Computed values

| compound | symmetry | case | functional | remark | result | measured |
|---|---|---|---|---|---|---|
| rock-salt AgCl | Fm-3m | - | r2SCAN | - | lattice parameter along the a axis 5.541 Å; density ρ 5.596 g/cm³; mean nearest-neighbour (NN) spacing 2.770 Å | a = 5.554 Å (chlorargyrite), density 5.56 g/cm³ (face centered cubic) |
| tin niobium chloride (SnNbCl7) | Cm | - | HSE06 | - | theoretical minimum direct band gap 2.56 eV | - |
| NbSbSi3Ti | Cmcm | - | r2SCAN | - | density ρ 5.89 g/cm³; decomposition energy ΔEd (compound minus competing phases) 64 meV atom⁻¹; atomisation energy per atom 5.08 eV atom⁻¹; D(EF) 0.33 per eV per atom | - |
| silver lutetium oxide (Ag5Lu2O6) | P-31m | - | r2SCAN | - | density ρ 8.59 g/cm³; decomposition energy ΔEd (compound minus competing phases) 32 meV atom⁻¹; atomisation energy per atom 4.63 eV atom⁻¹; D(EF) 0.40 per eV per atom | - |
| YTiN2 | P4/mmm | - | PET-OMAD-S (machine-learned potential) | doubtful: the cell and its end members may not have kept one structure | alloy formation enthalpy from the Fm-3m parent compounds YN and TiN 256.3 meV atom⁻¹ | - |
| AsBrTe2Zn4 | I-4 | - | r2SCAN+rVV10 | - | volume per atom 26.3 Å³/atom | - |
| yttrium boride (YB12) | Fm-3m | - | r2SCAN, from the Fermi surface | - | ⟨ħω_p⟩ 5.32 eV | - |
| ClNa4O4Ta | C2/c | - | PBE | - | density ρ 3.89 g/cm³; decomposition energy ΔEd (compound minus competing phases) -10 meV atom⁻¹; atomisation energy per atom 4.78 eV atom⁻¹ | - |
| Ni4BeAl | P4/mmm | - | r2SCAN | - | shear modulus of elasticity 104 GPa; modulus of elasticity 266 GPa | - |
| N2SZr2 | P6_3/mmc | - | r2SCAN | - | static relative permittivity 21.7 | - |
| sodium copper iron oxide (Na2CuFeO4) | P2/m | - | r2SCAN+U | - | density ρ 4.61 g/cm³; decomposition energy ΔEd (compound minus competing phases) 30 meV atom⁻¹ | - |
| cesium silver manganese fluoride (CsAgMnF6) | F-43m | - | r2SCAN+U | - | density ρ 4.36 g/cm³; decomposition energy ΔEd (compound minus competing phases) 34 meV atom⁻¹ | - |
| vanadium tantalum niobium carbide (V2TaNbC4) | P4/mmm | - | PBEsol | - | bulk elastic modulus 322 GPa | - |
| Ca3Cl6P8Si8 | C2 | - | r2SCAN+rVV10 | - | ΔHf -1.09 eV atom⁻¹ | - |
| barium magnesium antimonide (BaMg2Sb2) | P-3m1 | - | PBEsol | - | lattice parameter along the a axis 4.762 Å; c-axis length 8.058 Å; density ρ 4.506 g/cm³; mean nearest-neighbour (NN) spacing 3.008 Å; min. Sb–1NN distance 2.890 Å; longest Sb–X distance (X = first-shell neighbor) 2.901 Å | a = 4.768, c = 8.129 Å (polycrystal, powder X-ray diffraction), density 4.47 g/cm³ (Al2CaSi2 type, X-ray density) |
| iron indium bromide (FeInBr3) | Pnma | - | r2SCAN+U+rVV10 | - | ΔHf -0.80 eV atom⁻¹ | - |
| manganese oxide (MnO) | Pa-3 | transition: Néel | r2SCAN+U fit to orders | - | θCW (fit to energies of magnetic configurations) -1004 K; magnon bandwidth from energy mapping 72 meV; magnon speed from a fit to the energies of magnetic configurations 21.3 km s⁻¹ | MnO (Fm-3m): Curie-Weiss temperature -548 K |
| strontium bismuth tantalum oxide (Sr2BiTaO6) | R3 | - | r2SCAN | - | ΔHf -2.75 eV atom⁻¹ | - |
| (100) tetragonal CsO2 surface | - | 4.5 Å thick film | r2SCAN | - | work function Φ 3.73 eV | - |
| HgBi2P2 | C2/m | - | r2SCAN+rVV10 | - | density ρ 8.33 g/cm³; decomposition energy ΔEd (compound minus competing phases) 128 meV atom⁻¹; atomisation energy per atom 2.46 eV atom⁻¹; D(EF) 0.13 per eV per atom | - |
| Sr2MnSbO6 | I4/m | - | r2SCAN | - | density ρ 5.97 g/cm³; decomposition energy ΔEd (compound minus competing phases) -7 meV atom⁻¹; atomisation energy per atom 5.13 eV atom⁻¹ | - |
| BaMgSn3 intermetallic | Pnma | - | r2SCAN | - | density ρ 5.48 g/cm³; atomisation energy per atom 3.13 eV atom⁻¹; D(EF) 0.291 per eV per atom | - |
| ThSi2-type BaGe2 | - | - | r2SCAN+rVV10 | - | solar-weighted absorptance of a planar surface 50 %; localised surface plasmon Q factor (−ε1/ε2) for 633 nm light 0.23; reflectance at 633 nm 45 %; visible light transmittance of a film 10 nm thick 45 %; polarization contrast in reflectance at 633 nm 22 points; intermediate-to-maximum principal plasma frequency ratio 1 | - |
| MgPo | F-43m | temperature: 300 | Boltzmann equation in PET-MAD (on a structure that the potential relaxed and DFT didn't) | - | Λ50 at room temperature (phonon BTE, MLIP) 273.4 nm | - |
| potassium thorium zirconium arsenide (KTh2ZrAs4) | R-3m | (0001) surface plane | r2SCAN | - | work function Φ 1.14 eV | - |
| BP, doped with 10^19.6 cm⁻³ Be, grown at 1050 °C with anion share 0.5 and 10^−1 bar of hydrogen, annealed at 600 °C | - | - | HSE (25% exact exchange, 33% in cubic BN) | - | acceptor binding energy 0.0820 eV | - |
| lutetium cadmium titanium oxide (Lu2CdTiO6) | Cm | - | r2SCAN | - | volume per atom 13.2 Å³/atom | - |
| rubidium sodium thorium fluoride (RbNaThF6) | P-3 | - | r2SCAN | - | volume per atom 15.8 Å³/atom | - |
| (001) PScSe surface | P4/nmm | - | r2SCAN+rVV10 | - | surface energy γ 0.33 J m-2 | - |
| Co2NiPd intermetallic | P4/nmm | - | r2SCAN | - | largest atomic magnetic moment 2.08 Bohr magnetons; saturation magnetization 1.19 T; unsigned degree of spin polarisation at EF 66 %; energy of the lowest non-ferromagnetic order relative to the ferromagnetic state 62 meV per magnetic atom | - |
| copper molybdenum telluride (Cu2MoTe4) | I-42m | - | r2SCAN+rVV10 with independent particles and HSE06's gap, where absorption reaches 1 per μm | by direct transitions alone, 0.24 eV above the indirect gap | photon energy at which the absorption coefficient reaches 1 μm⁻¹ 1.04 eV | - |
| CsNaS | P4/nmm | at 1.5 GPa | PBEsol | - | frequency of the lowest Γ-point optical mode (negative values denote imaginary frequencies) 59.31 1/cm; average κL at room temperature 1.925 W/(m·K); in-plane (⊥ c) lattice thermal conductivity at room temperature 2.096 W/(m·K); lattice thermal conductivity κL along c at room temperature 1.583 W/(m·K); average lattice thermal conductivity of the isotopically pure crystal at room temperature 1.926 W/(m·K) | - |